Computed values

| Crystal | Symmetry | Method | Result | experimental value |
|---|---|---|---|---|
| CrF7Mo | P-1 | HSE06+D3 | calculated min. direct gap 2.24 eV; density ρ 3.86 g/cm^3 | - |
| C15H10BF2N3O2 | P-1 | DFT-HSE06 | calculated min. direct gap 2.15 eV; calculated energy gap including spin-orbit interaction 2.15 eV | - |
| Cl8InNa2U | P2/m | r2SCAN+U | calculated min. direct gap 0.88 eV; calculated energy gap including spin-orbit interaction 0.63 eV | - |
| foordite Nb2O6Sn | - | DFT-HSE06 | calculated min. direct gap 2.77 eV; calculated energy gap including spin-orbit interaction 2.65 eV; density ρ 5.69 g/cm^3; signed distance to the hull of all other phases (positive above) -7 meV per atom | optical gap = 2.3 eV (powder, diffuse reflectance) |
| Na2S3Zn2 | P21/c | DFT-HSE06 | calculated min. direct gap 3.24 eV | Na2S3Zn2 (C2/c): band gap = 3.6 eV (powder, diffuse reflectance) |
| C5H8AgBrN2 | C2/c | DFT-HSE06 | calculated min. direct gap 4.07 eV; calculated energy gap including spin-orbit interaction 3.99 eV | - |
| Na2(NH3)2B12H12 | P-3m1 | DFT-HSE06 | calculated min. direct gap 6.59 eV; calculated energy gap including spin-orbit interaction 6.57 eV | - |
| BaInLiO3 | P21/m | DFT-r2SCAN | calculated min. direct gap 3.43 eV | - |
| Ag2Cs2Se4Th | C2/m | DFT-HSE06 | calculated min. direct gap 1.93 eV; calculated energy gap including spin-orbit interaction 1.90 eV; calculated smallest direct gap including spin–orbit coupling (SOC) 1.90 eV | - |
| I6NaRb2V | C2/m | DFT-HSE06 | calculated min. direct gap 1.91 eV; calculated energy gap including spin-orbit interaction 1.62 eV | - |
| AuScTe2 | P-3m1 | DFT-HSE06 | calculated min. direct gap 1.05 eV | - |
| S6ScTa3 | P6322 | DFT-HSE06 | calculated min. direct gap 1.08 eV; density ρ 6.97 g/cm^3; signed distance to the hull of all other phases (positive above) -53 meV per atom | - |
| TlBaPbBiAsF5 | Pmn21 | DFT-HSE06 | calculated min. direct gap 0.69 eV | - |
| BaCu2S4Si | I222 | DFT-r2SCAN | calculated min. direct gap 1.38 eV | - |
| AsSeTe | C2/m | DFT-HSE06 | calculated min. direct gap 0.65 eV | - |
| F6KMoSr | P-31c | DFT-HSE06 | calculated min. direct gap 4.33 eV | - |